DFT results

Formula & Symmetry & Case & Functional & Result & experiment \\
\hline
Na2ZnGe & F-43m & - & PET-OMat-S (machine-learned potential) & softest optical mode frequency at q = 0 (negative if unstable) 102.3 cm-1 & - \\
L12 scandium trialuminide & - & at a pressure of 5 GPa & r2SCAN meta-GGA & softest optical mode frequency at q = 0 (negative if unstable) 263.5 cm-1; e-ph coupling constant 0.180; electron mean free path at room temperature 26.37 nm & - \\
Sr2ZnN2 & I4/mmm & - & DFT (PBEsol) & softest optical mode frequency at q = 0 (negative if unstable) 110.2 cm-1; mean κ_lat (T = 300 K) 6.414 W m-1 K-1; 300 K lattice thermal conductivity (LTC) transverse to the c axis 5.816 W m-1 K-1; c-axis phonon thermal conductivity κph at room temperature 7.611 W m-1 K-1; Tr(κL)/3 at room temperature with zero isotopic mass variance 6.565 W m-1 K-1 & - \\
hcp hafnium metal & P6_3/mmc & at a pressure of 4 GPa & DFT (PBEsol) & softest optical mode frequency at q = 0 (negative if unstable) 77.12 cm-1; e-ph resistivity at room temperature (I ∥ ab) 30.03 micro-ohm cm; c-axis resistivity due to electron-phonon scattering at room temperature 26.26 micro-ohm cm; e-ph coupling constant 0.411; electron mean free path at room temperature 5.189 nm & Hf (P63/mmc) at ambient pressure: electron–phonon coupling constant = 0.34 (by McMillan's formula); Hf (hexagonal, P63/mmc) at ambient pressure: resistivity = 32 μΩ cm (single crystal, in the basal plane, 273 K), resistivity = 32.7 μΩ cm (single crystal, along c, 273 K) \\
zinc-blende boron nitride & - & ε_[110] = -3%, uniaxial & DFT (PBEsol) & softest optical mode frequency at q = 0 (negative if unstable) 1043 cm-1; mean κ_lat (T = 300 K) 944.5 W m-1 K-1; Tr(κL)/3 at room temperature with zero isotopic mass variance 1950 W m-1 K-1 & unstrained BN (F-43m): thermal conductivity = 760 W/(m K) (300 K) \\
ordered Zn0.5Cd0.5O & P4/mmm & - & MACE-MPA-0 (machine-learned potential) & softest optical mode frequency at q = 0 (negative if unstable) -99.32 cm-1 & - \\
alpha-quartz silicon(IV) oxide & - & at a pressure of 4 GPa & DFT (PBEsol) & softest optical mode frequency at q = 0 (negative if unstable) 140.6 cm-1; mean κ_lat (T = 300 K) 10.09 W m-1 K-1; 300 K lattice thermal conductivity (LTC) transverse to the c axis 6.939 W m-1 K-1; c-axis phonon thermal conductivity κph at room temperature 16.39 W m-1 K-1; Tr(κL)/3 at room temperature with zero isotopic mass variance 10.12 W m-1 K-1 & SiO2 (quartz, P3121) at ambient pressure: thermal conductivity = 7.6 W/(m K) (293 K), thermal conductivity = 6.19 W/(m K) (in the basal plane, 323 K); SiO2 (α-quartz, P3121) at ambient pressure: thermal conductivity = 8.8 W/(m K) (single crystal, along c, 350 K) \\
AlB2N3 & I-4m2 & ε_biax = -0.5% in the (100) plane & DFT (PBEsol) & softest optical mode frequency at q = 0 (negative if unstable) 330.6 cm-1; mean κ_lat (T = 300 K) 197.4 W m-1 K-1; 300 K lattice thermal conductivity (LTC) transverse to the c axis 228.2 W m-1 K-1; Tr(κL)/3 at room temperature with zero isotopic mass variance 210.9 W m-1 K-1 & - \\